TiNb₂O₇ (No. 8) was studied in r2SCAN, where its mean electronic permittivity equals 5.30.
Within r2SCAN, orthorhombic Ca₂Si (No. 62) is found to have a mean electronic permittivity of 12.61.
BiF3 (P-3c1) was studied in r2SCAN, where its mean electronic permittivity equals 3.63.
Within r2SCAN, BaGaGeH (P3m1) is found to have a mean electronic permittivity of 15.55.
In₂WO₄ (No. 164) was studied in r2SCAN+U and r2SCAN, where its mean electronic permittivity equals 4.98.
alpha-cristobalite SiO₂ (No. 92) was studied in r2SCAN, where its mean electronic permittivity equals 2.20, its mean static permittivity equals 3.9, its mean polar phonon equals 104 meV and its mean phonon equals 70 meV. As measured, it has an electronic permittivity of 2.202 (along c) and a static permittivity of 3.81 (cristobalite, ceramic, microwave frequency).
ErBiSe₃ (No. 11) was studied in r2SCAN, where its mean electronic permittivity equals 8.90, its mean static permittivity equals 27.8, its mean polar phonon equals 20 meV and its mean phonon equals 14 meV.
Ag₂ZnSnTeS₃ (No. 8) was studied in r2SCAN+rVV10 and r2SCAN, where its mean electronic permittivity equals 8.03.